Simulation summary

According to GW (G0W0@r2SCAN), Mg6O8Ti (space group Fm-3m) has a calculated least direct gap of 6.73 eV, a quasiparticle weight at valence top of 0.78 and a quasiparticle weight at conduction bottom of 0.76. According to HSE06 hybrid DFT, Sn15Os3O14 (space group Cm) has a calculated least direct gap of 2.57 eV, a calculated band gap with spin-orbit coupling of 2.45 eV and a calculated least direct gap with spin-orbit coupling of 2.56 eV. At the HSE06 hybrid DFT level, F6InP (space group R-3) shows a calculated least direct gap of 5.87 eV. At the HSE06 hybrid DFT level, GaInO6Te (space group P42nm) shows a calculated least direct gap of 2.72 eV. At the GW (G0W0@r2SCAN) level, CdMg3Te4 (space group P-4m2) shows a calculated least direct gap of 3.39 eV, a quasiparticle weight at valence top of 0.78, a quasiparticle weight at conduction bottom of 0.81, a calculated band gap with spin-orbit coupling of 3.14 eV and a calculated least direct gap with spin-orbit coupling of 3.14 eV. In the lab, CdMg3Te4 (alloy, F-43m) shows a band gap of 2.8 eV (film). At the HSE06 hybrid DFT level, HgLuRbS3 (space group Cmcm) shows a calculated least direct gap of 2.95 eV, a calculated band gap with spin-orbit coupling of 2.93 eV and a calculated least direct gap with spin-orbit coupling of 2.93 eV. According to HSE06 hybrid DFT, ErSeI (space group Pmmn) (remark: 4f levels left out) has a calculated least direct gap of 2.99 eV, a calculated band gap with spin-orbit coupling of 2.76 eV and a calculated least direct gap with spin-orbit coupling of 2.76 eV. According to HSE06 hybrid DFT, B4O13Sr7 (space group C2/c) has a calculated least direct gap of 5.77 eV and a calculated band gap with spin-orbit coupling of 5.77 eV. At the vdW-DF3-opt2 level, δ-AsNaSe2 shows a calculated least direct gap of 0.99 eV. Measurements on AsNaSe2 (Pc) find a band gap of 1.75 eV (powder, optical absorption edge). At the r2SCAN+U level, BaCr2O5Pb (space group P21) shows a calculated least direct gap of 1.92 eV. At the r2SCAN+rVV10 level, Cl7KMg2Rb2 (space group I4/mmm) shows a calculated least direct gap of 5.90 eV. At the r2SCAN+rVV10 level, Cl6CuI2Rb (space group P-1) shows a calculated least direct gap of 0.27 eV and a calculated band gap with spin-orbit coupling of 0.15 eV. According to r2SCAN+rVV10, Li3NbSe4 (space group Pmn21) has a calculated least direct gap of 2.40 eV. According to GW (G0W0@HSE06), In2SnTe (space group I-42d) has a calculated least direct gap of 0.35 eV, a quasiparticle weight at valence top of 0.74 and a quasiparticle weight at conduction bottom of 0.76. At the QSGW level, orthorhombic perovskite HfO3Sr (space group Pnma) (on the r2SCAN structure) shows a calculated least direct gap of 7.97 eV. In the lab, HfO3Sr (Pnma) shows a band gap of 6.1 eV (film, spectroscopic ellipsometry). According to HSE06 hybrid DFT, Rb2PbMgCl6 (space group Fm-3m) has a calculated least direct gap of 5.13 eV, a calculated band gap with spin-orbit coupling of 4.26 eV and a calculated least direct gap with spin-orbit coupling of 4.66 eV. At the HSE06 hybrid DFT level, SrGaOsO6 (space group P312) shows a calculated least direct gap of 1.47 eV. At the HSE06 hybrid DFT level, O12P3TiW (space group R3c) shows a calculated least direct gap of 1.73 eV. According to HSE06 hybrid DFT, F6FeLiRa (space group P312) has a calculated least direct gap of 5.37 eV and a calculated band gap with spin-orbit coupling of 5.29 eV. At the HSE06 hybrid DFT level, C15H15N3O2S (space group P-1) shows a calculated least direct gap of 3.28 eV and a calculated band gap with spin-orbit coupling of 3.28 eV. At the HSE06 hybrid DFT level, RhPoBr (space group C2/m) shows a calculated least direct gap of 1.42 eV, a calculated band gap with spin-orbit coupling of 1.00 eV and a calculated least direct gap with spin-orbit coupling of 1.27 eV. According to HSE06 hybrid DFT, Ca2PbZr3O9 (space group Pnma) has a calculated least direct gap of 4.61 eV. At the HSE06 hybrid DFT level, Cl8Li3MgTl3 (space group R-3m) shows a calculated least direct gap of 3.45 eV, a calculated band gap with spin-orbit coupling of 2.70 eV and a calculated least direct gap with spin-orbit coupling of 3.28 eV. According to HSE06 hybrid DFT, C2H7ClN4S (space group P21/c) has a calculated least direct gap of 3.96 eV and a calculated band gap with spin-orbit coupling of 3.96 eV. According to HSE06 hybrid DFT, Br6Cu2Hf (space group R-3) has a calculated least direct gap of 3.24 eV, a calculated band gap with spin-orbit coupling of 2.81 eV and a calculated least direct gap with spin-orbit coupling of 3.22 eV. At the HSE06 hybrid DFT level, AuCeRbS3 (space group Cmcm) shows a calculated least direct gap of 1.91 eV, a calculated band gap with spin-orbit coupling of 1.60 eV and a calculated least direct gap with spin-orbit coupling of 1.73 eV. According to r2SCAN+U, Cu3O12Se4Tl2 (space group P-1) has a calculated least direct gap of 1.87 eV and a calculated band gap with spin-orbit coupling of 1.83 eV. At the HSE06 hybrid DFT level, C6H7Br2N (space group P21/c) shows a calculated least direct gap of 3.67 eV and a calculated band gap with spin-orbit coupling of 3.59 eV. According to HSE06 hybrid DFT, O2Pu2S (space group P63/mmc) has a calculated least direct gap of 1.82 eV. At the HSE06 hybrid DFT level, FN3Pa2 (space group C2/m) shows a calculated least direct gap of 2.98 eV, a calculated band gap with spin-orbit coupling of 2.89 eV and a calculated least direct gap with spin-orbit coupling of 2.93 eV. At the GW (G0W0@r2SCAN) level, LiO8Ta3 (space group P21/c) shows a calculated least direct gap of 5.71 eV, a quasiparticle weight at valence top of 0.76, a quasiparticle weight at conduction bottom of 0.81, a calculated band gap with spin-orbit coupling of 5.61 eV and a calculated least direct gap with spin-orbit coupling of 5.67 eV. According to HSE06 hybrid DFT, SrGeS2 (space group C2/m) has a calculated least direct gap of 0.93 eV and a calculated band gap with spin-orbit coupling of 0.88 eV.